DFT results

crystal & symmetry & case & functional & remark & electronic heat capacity coefficient γ [mJ/(mol K²)] & measured \\
\hline
NiCo$_2$Ir & No. 139 & - & PBEsol+DMFT & - & 18.476 & - \\
Fe$_2$LaC$_2$ & No. 69 & - & PBEsol+DMFT & - & 8.435 & - \\
AuAgCo$_4$Hf$_2$ & No. 139 & - & PBEsol+DMFT & - & 54.952 & - \\
(110) CoMgAs surface & No. 62 & 6.7 Å thick layer & PBEsol+DMFT & - & 13.398 & - \\
Al$_2$NiAg$_2$Ru$_3$ & No. 123 & lattice fixed to that of Ru$_3$Ir$_2$NiAl$_2$ & PBEsol+DMFT & - & 34.968 & - \\
rutile RuO$_2$ & - & - & PBEsol+DMFT & doubtful: the result may have an error that comes from the set-up or the analysis & 13.323 & Sommerfeld coefficient 5.13 mJ/(mol K²) (from 1.1 to 10 K, from the heat capacity, on a single crystal) \\
rock-salt TiO & - & - & PBEsol+DMFT & - & 4.420 & - \\
NbW3S3Se5 & P3m1 & - & PBEsol+DMFT & - & 8.10 & - \\